According to lab measurements, MgF2 (P42/mnm, at the Mg site, by nuclear magnetic resonance, on a powder, for Mg) has a field gradient asymmetry of 0.32. In the laboratory, LiGaO2 (Pna21, by solid-state NMR, on a powder, for Ga) shows a field gradient asymmetry of 0.37.